DFT results

r2SCAN+rVV10 predicts that ZrInS<sub>3</sub>Cl (P2<sub>1</sub>/m, #11) has a formation energy of -1.40 eV/atom.
r2SCAN predicts that Co<sub>6</sub>Fe<sub>5</sub>Mn<sub>4</sub>Si<sub>5</sub> (I-4, #82) has a formation energy of -0.34 eV/atom.
r2SCAN+rVV10 predicts that BaN<sub>3</sub>Cl (P2<sub>1</sub>/m, #11) has a formation energy of -1.15 eV/atom.
r2SCAN+U gives NiNa<sub>2</sub>IO<sub>6</sub> (P2<sub>1</sub>/c, #14) a formation energy of -1.02 eV/atom.
r2SCAN predicts that NbNiP (P-62m) has a formation energy of -0.85 eV/atom.
PBE gives ULi<sub>3</sub>N<sub>3</sub> (P-31m, #162) a formation energy of -0.85 eV/atom.
r2SCAN gives Be<sub>2</sub>NiNb (R-3m, #166) a formation energy of -0.30 eV/atom.
r2SCAN+rVV10 gives MoCs<sub>2</sub>Se<sub>4</sub> (Pnma, #62) a formation energy of -1.04 eV/atom.
PBE predicts that SnPb3C2Ge2 (Pmm2) has a formation energy of 0.90 eV/atom.
AM05 predicts that AuZnAs (F-43m) has a formation energy of 0.11 eV/atom.
r2SCAN+rVV10 predicts that InTlSeS (P6<sub>3</sub>/mmc, #194) has a formation energy of -0.67 eV/atom.
PBE predicts that PdRu<sub>2</sub>Zr<sub>3</sub> (Cmmm, #65) has a formation energy of -0.61 eV/atom.
r2SCAN gives ZrVC2 (R3m) a formation energy of -0.16 eV/atom.
r2SCAN+rVV10 predicts that Tl<sub>9</sub>Te<sub>7</sub> (C2/m, #12) has a formation energy of -0.28 eV/atom.
r2SCAN predicts that tetragonal Ba2YCu3O6 (P4/mmm) has a formation energy of -2.13 eV/atom.
r2SCAN+rVV10 gives Ga<sub>8</sub>Au<sub>3</sub>Sr<sub>2</sub> (I4/mmm, #139) a formation energy of -0.51 eV/atom.
vdW-DF3-opt2 gives TiHg<sub>2</sub>I<sub>6</sub> (R-3, #148) a formation energy of -0.45 eV/atom.
r2SCAN gives BeMgF<sub>4</sub> (Cmcm, #63) a formation energy of -3.63 eV/atom.
r2SCAN gives α-YSF (P4/nmm, #129) a formation energy of -3.35 eV/atom.
r2SCAN predicts that ZrThBa<sub>2</sub>O<sub>6</sub> (Fm-3m, #225) has a formation energy of -3.57 eV/atom.
r2SCAN gives NaClO3 (P213) a formation energy of -0.73 eV/atom. Experiment gives it a formation enthalpy of -365.8 kJ/mol (298.15 K, National Bureau of Standards evaluation of thermochemical measurements).
PET-OMAD-S (machine-learned potential) predicts that D022 Pd<sub>3</sub>Nb (I4/mmm, #139) has a formation energy of -0.47 eV/atom.
PBE gives PbGaAg<sub>4</sub>Mn<sub>2</sub> (R-3m, #166) a formation energy of 0.19 eV/atom.
r2SCAN gives OsCrBa<sub>2</sub>O<sub>6</sub> (P-6m2, #187) a formation energy of -2.39 eV/atom.
WC predicts that CaPd5 (P6/mmm) has a formation energy of -0.34 eV/atom.
PBE gives ZrNb2Si6 (C222) a formation energy of -0.55 eV/atom.
r2SCANh gives BaSbO<sub>3</sub> (R-3, #148) a formation energy of -2.19 eV/atom.
r2SCAN predicts that Hf<sub>8</sub>N<sub>9</sub> (R-3m, #166) has a formation energy of -1.74 eV/atom.
PBE predicts that NbZr<sub>3</sub>N<sub>4</sub> (P4/mmm, #123) (remark: doubtful: it includes the strain energy of another functional's geometry) has a formation energy of -1.56 eV/atom.
r2SCAN predicts that Cu2Co3Se4 (P-4m2) has a formation energy of -0.20 eV/atom.
PBE predicts that Be<sub>8</sub>Ni<sub>4</sub>Zr (I4/mmm, #139) has a formation energy of -0.32 eV/atom.
r2SCAN gives Ga<sub>2</sub>Yb (P6<sub>3</sub>/mmc, #194) a formation energy of -0.67 eV/atom.